| compound | space group | case | method | remark | result | experiment |
|---|---|---|---|---|---|---|
| TaFeCoZn | F-43m | - | DFT (r2SCAN) | - | magnetic moment 0.00 μB per atom | - |
| PdPS (palladium phosphide sulfide) | Pbcn | p-type conduction | r2SCAN + SOC | The undoped crystal's own electrons and holes change the coefficient by 10 μV/K or more up to 10¹⁹ per cm³ at 900 K, and the second set's often at heavier doping and lower temperature too. Those values, of which some even have their sign reversed, hang on the gap, and on giving electrons and holes the same relaxation time. r2SCAN usually makes a gap too narrow. HSE06 gives these bands a gap of 1.80 eV | Seebeck coefficient at 300 K (doping 1e+18 per cm³) 720 μV/K; Seebeck coefficient at 300 K (doping 1e+19 per cm³) 522 μV/K; Seebeck coefficient at 300 K (doping 1e+20 per cm³) 324 μV/K; Seebeck coefficient at 300 K (doping 1e+21 per cm³) 129 μV/K | - |
| MgBeTe₂ | I4̄2d | - | r2SCAN+rVV10 | - | rms displacement along one axis at 298 K (Mg) 0.122 Å; rms displacement along one axis at 298 K (Be) 0.115 Å; rms displacement along one axis at 298 K (Te) 0.103 Å | - |
| Ge₂W₉O₂₇ | Cm | - | r2SCAN+U | - | magnetic moment 0.00 μB per atom | - |
| orthorhombic SrBi₂Ta₂O₉(100) covered by tetragonal AgAuF₄(100) | - | - | r2SCAN+rVV10 | - | shortest distance across 2.37 Å; interface dipole -0.07 eV | - |
| Zr₅CuIn₃ | P6̄2m | - | DFT (r2SCAN) | - | volume 21.5 Å³ per atom | - |
| a-Hf₀.₉Si₀.₁O₁.₄₅N₀.₃₆/4H-SiC | - | - | dielectric-dependent PBE0 | a learned potential made the glass | calculated insulator gap 4.941 eV | - |
| (0001)-oriented NaRhTe₂ surface | P3̄m1 | - | DFT (r2SCAN) | - | surface energy 0.44 J/m² | - |
| Ti₄Nb₄Si₅Ge₃ | Pm | neutral vacant niobium site (next to 2 Ge, 2 Nb, 6 Si and 2 Ti), 32-atom cell, from the pure elements | r2SCAN+SOC | doubtful: it includes the strain energy of another functional's geometry | formation energy 2.03 eV | - |
| Na₃LaBi₂S₆ | C2/m | - | DFT (r2SCAN) | - | energy above hull 0.0 meV/atom; cohesive energy 3.75 eV/atom; density 4.63 g/cm³; formation energy with spin-orbit coupling -1.238 eV/atom | - |
| HoGa₃ | P6₃/mmc | - | DFT (r2SCAN) | - | states at the Fermi level per eV per atom of its element (Ho 5d) 0.31; states at the Fermi level per eV per atom of its element (Ga 4s) 0.067; states at the Fermi level per eV per atom of its element (Ga 4p) 0.18 | - |
| Sr₂NiPoO₆ | C2/m | - | r2SCAN+U | - | formation energy -1.99 eV per atom | - |
| RbOsF8 | P4/nmm | - | DFT (r2SCAN) | - | sizes of spin moments (with spin-orbit coupling, Os) 0.46 μB | - |
| Ag₃InCl₈ | C2/m | - | r2SCAN+rVV10 | - | formation energy -0.87 eV per atom | - |
| InB₃AsPSb₂ | I2₁2₁2₁ | - | DFT (r2SCAN) | doubtful: the gap is so narrow that the bands may be crossed or inverted | calculated smallest direct gap 0.098 eV | - |
| Y₄MgSe₅ | I4/m | - | DFT (r2SCAN) | - | field gradient Vzz (Y) 1.17 ×10²¹ V/m²; field gradient's asymmetry (Y) 0.08; field gradient Vzz (Mg) 0.59 ×10²¹ V/m²; field gradient's asymmetry (Mg) 0.00; quadrupole coupling size (Mg) 2.84 MHz; highest NQR line (Mg) 0.851 MHz | - |
| a-Ge₁₂Sb₄₈Te₄₀ (at.%) | - | - | r2SCAN+rVV10 | a learned potential made the glass | harmonic heat capacity (500 K) 0.209 J/(g K); harmonic heat capacity (600 K) 0.210 J/(g K) | - |
| diamond cubic Si | Fd-3m | Bi on Si's site next to Sn on Si's site | hybrid DFT (HSE06) | shallow levels aren't counted | only stable charge 1 e | - |
| Sr₂NiO₄ | Fd3̄m | - | r2SCAN+U | has imaginary modes; may be too low, without LO-TO splitting | highest phonon frequency 575 cm-1 | - |
| β-NaFeO2-type zinc germanium nitride | - | - | DD-RSH-CAM | - | calculated band gap by DD-RSH-CAM 3.81 eV | band gap 3.3 eV (orthorhombic) |
| Hf8Zn2C3N3 | P-3m1 | - | DFT (r2SCAN) | - | plasma frequency 3.18 eV; rms Fermi velocity 4.28 ×10⁵ m/s; resistivity times mean free path 22.8 ×10⁻¹⁶ Ω m²; lowest plasma frequency 1.09 eV; highest plasma frequency 3.82 eV; resistivity times mean free path along best axis 16.0 ×10⁻¹⁶ Ω m² | - |
| SmN (samarium nitride) | Fm3̄m | - | hybrid DFT (HSE06) | 4f levels left out | calculated least direct gap 0.89 eV | SmN (Fm-3m): smallest direct gap 1.27 eV (film, 295 K, reflection and transmission) |
| AgAu₂Bi₂ | P4/mbm | - | DFT (r2SCAN) | - | calculated band gap 0.00 eV | - |
| Si₂ON₂ (disilicon dinitride oxide) | Cmc2₁ | - | r2SCAN for the defects, against the other code's G0W0 band edges | - | p-type doping limit above G0W0's valence-band top 2.27 eV; n-type doping limit below G0W0's conduction-band bottom 1.45 eV | - |